Calculated properties

r2SCAN+rVV10 gives BaGa2Te4 (barium gallium telluride) [I422] a bandgap pressure coefficient α_P of -121 meV/GPa, a theoretical volumetric deformation potential of the energy gap of 3.19 eV, a theoretical volume deformation potential of the minimum direct band gap of 1.11 eV and an incompressibility K of 26.4 GPa.

r²SCAN gives Sc6Ru5Pt intermetallic [Cmmm] a G of 65.5 GPa, a Young's modulus (Y) of 172 GPa, a lateral contraction ratio ν of 0.31, a density ρ of 8.18 g cm⁻³, an incompressibility K of 154 GPa and a universal elastic anisotropy (A_U) of 0.32.

PET-MAD-S 1.6 (machine-learned potential) gives NaAlAsH [P63mc] (at 3 GPa) a lowest zone-center optical phonon frequency (negative if imaginary) of 71.40 cm-1.

optB86b-vdW predicts that B2 TmAu has an atomic volume of 22 Å3/atom. Experiment gives it a volume of 21.80 Å³/atom (diffraction).

r2SCAN+rVV10 predicts that RbSrHgBr5 (rubidium strontium mercury bromide) [C2/c] has a convex hull distance ΔE_hull of 69 meV per atom, a cohesive energy of the solid of 2.93 eV/atom, a density ρ of 4.25 g cm⁻³ and a DFT+SOC formation energy of -1.565 eV/atom.

r2SCAN+rVV10 shifted to the HSE06 gap predicts that TaOBr3 [C2/m] has a RI at 589 nm (along b) of 2.22, a refractive index at 589 nm at 46° to the c axis of 2.33 and an index of refraction at 589 nm along a principal axis tilted 17° from a of 2.44.

r2SCAN+rVV10 with HSE06 band edges predicts that the point defect V_S in MgPSeS2 [C2/m] (in the growth that favours it most) has an energy of formation for net charge +2 with the electron chemical potential at the VBM of 0.68 eV, an energy of formation for net charge +1 with the electron chemical potential at the VBM of 0.61 eV, an energy of formation for net charge 0 with the electron chemical potential at the VBM of 0.98 eV, an energy of formation for net charge -1 with the electron chemical potential at the VBM of 4.01 eV and an energy of formation for net charge -2 with the electron chemical potential at the VBM of 7.27 eV.

HSE predicts that a (11-1)-oriented surface of ScGa3N4 (scandium gallium nitride) [Cm] (terminated by ScGaN2 over Ga2N2, from the bulk band edges) has a CBM depth below vacuum of 1.3 eV.

r2SCAN+rVV10 gives acetamide (C2H5NO) [R3c] an oxygen electric field gradient (V_zz) of -13.2 ×10²¹ V/m², an O quadrupolar asymmetry parameter η_Q of 0.57, an abs(C_Q) for O of 8.16 MHz, a highest nuclear quadrupole resonance frequency of oxygen of 2.32 MHz, a nitrogen electric field gradient (V_zz) of -5.43 ×10²¹ V/m² and a N quadrupolar asymmetry parameter η_Q of 0.40.

r²SCAN gives BaTi4O9 (barium titanium oxide) [Pmmn] an atomic volume of 12 Å3/atom.

r²SCAN predicts that Ti2FePtSb2 (titanium iron platinum antimonide) [I-42d] (at 300 K) has a frequency below which phonons contribute 50% of κ_L of 56 cm-1 and a frequency below which phonons contribute 90% of κ_L of 138 cm-1.

r2SCAN with spin–orbit coupling predicts that ZnGa2TeSe3 [P1] has an undoped electrical conductivity over relaxation time along the best-conducting direction at 900 K of 0.00025 ×10¹⁸ per Ω m s, an undoped σ/τ along the second-best conducting axis at 900 K of 0.00013 ×10¹⁸ per Ω m s and an undoped conductivity-to-relaxation-time ratio in the third most conductive principal direction at 900 K of 0.00012 ×10¹⁸ per Ω m s.

r²SCAN gives NiAl2S4 [Imma] an average spin moment per Ni atom including induced moments of 1.9 μB.

full matrix elements in PBEsol, on HSE06's bands predicts that SrZnOTe [P63mc] (carriers: holes) has a full-matrix-element hole mobility of 78 cm²/(V s).

r2SCAN with HSE06 band edges predicts that interstitial Al in CuPt-ordered GaAlAs2 [R3m] has a N_unpaired (q = +3) of 0.00, a N_unpaired (q = +2) of 1 and a N_unpaired (q = +1) of 0.00.

HSE gives Cs4Sc6CCl13 [I41/amd] a maximum absolute local magnetic moment on Sc (atomic-sphere integration) of 0.12 μB.

GGA-PBEsol gives In2P2S2Te5Se [P1] (+1% uniaxial strain along [010], other dimensions held) (remark: doubtful) an orientationally averaged electronic relative permittivity ε_r,∞ of 12.04 and a mean long-wavelength refractive index of 3.469.

r²SCAN predicts that SmPdZn intermetallic [P-62m] has a ρλ along the worst axis of 20.5 ×10⁻¹⁶ Ω m².

r²SCAN gives LaInB12 (lanthanum indium boride) [Fm-3m] (remark: metallic, and in good metals electrons carry most of the heat) a bulk-to-shear modulus ratio of 1.39, a longitudinal sound velocity of 8.36 km s⁻¹, a transverse wave speed c_T of 5.07 km s⁻¹, an average speed of sound of 5.60 km s⁻¹, a θ_Debye of 760 K and a theoretical minimum κ_L of 2.1 W m-1 K-1.

r²SCAN gives Sr2Os3B5 (strontium osmium boride) [C2] a ħω_p (intraband, unscreened) of 2.64 eV, a smallest principal Drude plasma energy ħω_p of 1.99 eV, a ħω of the lowest plasmon of 17.00 eV, a solar absorptance α_s (opaque) of 59 %, a VLT (10 nm film) of 36 % and a width of the hyperbolic frequency range of 0.00 eV.

r²SCAN predicts that Ca3YSn12 intermetallic [P4/mmm] (remark: metallic, and in good metals electrons carry most of the heat) has a bulk-to-shear modulus ratio of 2.01, a longitudinal sound velocity of 3.69 km s⁻¹, a transverse wave speed c_T of 2.02 km s⁻¹, an average speed of sound of 2.25 km s⁻¹, a θ_Debye of 225 K and a theoretical minimum κ_L of 0.48 W m-1 K-1.

r²SCAN gives Y3Pd2In intermetallic [P4/mmm] a ρλ along the worst axis of 15.8 ×10⁻¹⁶ Ω m².

r²SCAN gives ScHfAu6 intermetallic [Pmm2] an imaginary part of the interband dielectric function at 3 eV of 10 and an imaginary part of the interband dielectric function at 5 eV of 11.

PET-OMAD-S (machine-learned potential) predicts that Cd5ZnSSe5 [R3] (+0.5% biaxial strain in the (0001) plane) has an atomic volume of 27 Å3/atom.

r2SCAN with spin–orbit coupling gives BaLaMnSe3 [Cmcm] a La orbital moment for magnetization along the b axis of -0.010 μB.

HSE predicts that CdZn4S4Se [Imm2] (on the lattice of MgZn4S4Se) has a theoretical direct band gap of 2.760 eV.

r2SCAN+U predicts that RbTlUCl6 (rubidium thallium uranium chloride) [P-31c] has a hole effective mass m_h* in the (001) plane of 11 m_0.

r2SCAN with HSE06 band edges gives the point defect Mg_In in InTa(PO4)2(SO4) [Cc] (remark: further charges may be stable) a luminescence band width at 300 K for capture of an electron by the defect with charge 0 of 0.85 eV.

HSE predicts that NiGaBO4 [Cmcm] has a theoretical smallest direct band-gap energy E_g,dir of 4.79 eV.

r²SCAN predicts that LaTbMgGa [F-43m] has a G of 30 GPa and a Young's modulus (Y) of 75 GPa.

r²SCAN gives the (101) surface of BaMn2Sn2 [I4/mmm] (ending in Sn over Mn) a work function Φ of 4.4 eV.

r²SCAN gives Mg2V2O7 [P-1] an ε_s of 12. Measurements on it find a static permittivity of 10.5 (polycrystal, microwave dielectric measurement).